formula, space group, theory, result, experimental value
LiSnBr3, "Cmc21, No. 36", HSE06, computed band gap 3.6 eV, -
AgGaTe2, I-42d, r²SCAN, volume 31 Å³ per atom, volume 29.51 Å³/atom (diffraction)
MgRuGa, "Amm2, No. 38", r²SCAN+D3(BJ)-ATM, volume 15 Å³ per atom, -
AcNpTiO6, P312, r²SCAN, nearest neighbours (Ti–O) 1.98 Å; nearest neighbours (Np–O) 2.13 Å; nearest neighbours (Ac–O) 2.55 Å, -